Within hybrid DFT (HSE06), NaH2PO4·H2O [Pna21] is found to have a theoretical band gap of 7.15 eV.

La3MgN [Pm-3m] was studied in r²SCAN+rVV10, where its magnetic moment equals 0.00 Bohr magnetons per atom.

Tantalum on the terbium site in terbium tantalate [C2/c] was studied in hybrid DFT (HSE06) (remark: 4f levels left out), where its trap level Et − Ev (2+/+) equals 3.86 eV, its trap depth Ec − Et (2+/+) equals 1.85 eV, its trap level Et − Ev (+/0) equals 4.95 eV, its trap depth Ec − Et (+/0) equals 0.76 eV, its trap level Et − Ev (0/-) equals 5.24 eV and its trap depth Ec − Et (0/-) equals 0.47 eV.

C10H7F3N2O2 [P21] was studied in r²SCAN+rVV10, where its closest C–H contact distance equals 1.08 Å, its closest C–N contact distance equals 1.15 Å, its closest O–N contact distance equals 1.22 Å, its closest C–F contact distance equals 1.33 Å and its first-neighbor distance r(C–C) equals 1.39 Å.

Within r²SCAN+rVV10, La4Cu3Sb8 [P-4m2] is found to have a ρλ product along the least favorable axis of 229 ×10⁻¹⁶ Ω m².

LiMgCr6GaC3 [P312] was studied in DFT (r2SCAN), where its bulk modulus B equals 106 GPa.

Interstitial As in ZrNbC2 [R-3m] was studied in DFT (r2SCAN) (remark: with one C atom pushed out of its site), where its Eb of one added As atom equals -5.94 eV and its ΔV on adding one As atom equals 25.3 Å³.

Within DFT (LDA), V4C2PS [P-6m2] is found to have a near-Fermi-level density of states (DOS, window half-width ≈ 0.2 eV) of 0.573 states/eV per atom.

thallium tantalum selenide [I-43m] was studied in r²SCAN+rVV10, where its atomic volume equals 30.5 Å^3/atom.

ordered Ba0.5Sr0.5CaGe [Pmn21] was studied in SevenNet-l3i5+D3(BJ) (machine-learned potential) (remark: without LO-TO splitting), where its ω_max(Γ) equals 179 cm^-1.

MnPt5 [C2/m] was studied in DFT (r2SCAN), where its absolute local spin moment on Mn including SOC equals 4.08 μ_B.

a CdNi gate on amorphous HfSiO4 was studied in DFT (r2SCAN) (remark: a learned potential made the glass; this method failed a lab check: effective work function on HfO₂), where its WF_eff equals 4.00 eV.

Cs5Tl9 [P-62m] was studied in DFT (r2SCAN), where its E_form equals -0.20 eV atom⁻¹.

Within r²SCAN+U, SrCrF4 [I4/mcm] (at 300 K) is found to have a phonon frequency at 50% of cumulative κ_lat (grain size 100 nm) of 66 cm^-1 and a phonon frequency at 90% of cumulative κ_lat (grain size 100 nm) of 204 cm^-1.

Within r²SCAN+rVV10 with HSE06 band edges, GeSe (100) (Pnma) covered by HfC (100) (Fm-3m) (remark: this method failed a lab check: a barrier's change between two metals on one substrate) is found to have an Ec − EF at the interface of 0.83 eV and an EF − Ev at the interface of 0.51 eV.

Within r²SCAN with HSE06 band edges, yttrium-site magnesium in SrYF5 [C2/c] (remark: further charges may be stable) is found to have a trap level Et − Ev (0/-) of 1.76 eV and a trap depth Ec − Et (0/-) of 7.72 eV.

KHg2O2I [P6222] was studied in r²SCAN+rVV10, where its rms thermal displacement of K atoms parallel to c at 298 K equals 0.157 Å, its root-mean-square displacement of potassium perpendicular to the c axis at 298 K equals 0.190 Å, its rms thermal displacement of Hg atoms parallel to c at 298 K equals 0.189 Å, its root-mean-square displacement of mercury perpendicular to the c axis at 298 K equals 0.129 Å, its rms thermal displacement of O atoms parallel to c at 298 K equals 0.217 Å and its root-mean-square displacement of oxygen perpendicular to the c axis at 298 K equals 0.131 Å.

Within r²SCAN+U, the Ca2VO3 (10-12) surface [P-3m1] (Ca2VO3-terminated, with Ca2VO3 beneath) is found to have a theoretical electronic band gap of the surface of 1.16 eV.

VWSe2Te2 [P-6m2] was studied in DFT (LDA), where its magnetic moment equals 0.11 Bohr magnetons per atom.

Within r²SCAN+U, KNa2FeO3 [Pnma] is found to have a theoretical direct-gap volume deformation potential aV of -2.34 eV, a d ln μ/d ln V of the magnetic moment μ of 0.08 and an incompressibility K of 60.3 GPa.

Ti2Rh9Zn [P4/mmm] was studied in DFT (r2SCAN), where its closest Ti–Rh contact distance equals 2.66 Å, its first-neighbor distance r(Rh–Rh) equals 2.69 Å and its closest Rh–Zn contact distance equals 2.69 Å.

Within PET-OMat-S (machine-learned potential), CdGeP2 [P-4m2] is found to have an atomic volume of 23.3 Å^3/atom. Measurements on CdGeP2 (I-42d) find a volume of 22.15 Å³/atom (diffraction).

sodium hexafluoroplatinate [P321] (at T = 300 K) was studied in DFT (r2SCAN), where its median phonon MFP for thermal transport equals 16 nm, its median vg (heat carriers) equals 1.5 km/s and its median lifetime of heat-carrying phonons equals 9.3 ps.

Lead on the zirconium site in ordered PbZr0.25Ti0.75O3 [I4mm] was studied in hybrid DFT (HSE06), where its trap level Et − Ev (0/2-) equals 1.92 eV and its trap depth Ec − Et (0/2-) equals 1.41 eV.